First-principles data

| formula | space group | system | method | result | measured |
|---|---|---|---|---|---|
| rock-salt KCl | Fm-3m | - | PBEsol | linear CTE α_avg (300 K) 37.40 ×10⁻⁶ K⁻¹; thermodynamic Grüneisen parameter γ_th at 300 K 1.583; heat capacity C_p at 300 K 51.14 J/(mol K); standard entropy at 298.15 K 82.82 J/(mol K) | linear thermal expansion coefficient 37.3 10⁻⁶/K (NaCl structure, 300 K, X-ray diffraction), Grüneisen parameter 1.48 (high-temperature limit, thermal expansivity), heat capacity 51.5 J/(mol K) (298.15 K), standard entropy 82.59 J/(mol K) (298.15 K) |
| rhombohedral TlBiS2 | R-3m, rhombohedral | external pressure of 4 GPa | PET-OMAD-S (machine-learned potential) | lowest ω_opt(Γ) (< 0 if imaginary) 54.35 cm⁻¹; linear CTE α_avg (300 K) 14.64 ×10⁻⁶ K⁻¹; thermodynamic Grüneisen parameter γ_th at 300 K 1.676; heat capacity C_p at 300 K 97.72 J/(mol K); standard entropy at 298.15 K 168.08 J/(mol K) | - |
| ilmenite-type MgSiO3 | - | - | PET-OMAD-S (machine-learned potential) | standard entropy at 298.15 K 55.30 J/(mol K) | standard entropy 53.7 J/(mol K) (298.15 K, thermal relaxation calorimetry) |
| trigonal ScAl2C2 | P-3m1, trigonal | - | PBEsol, quasi-harmonic to first order, at constant pressure, with the electrons' part, if any | constant-pressure heat capacity at 300 K calculated with PBEsol 91.5 J/(mol K) | - |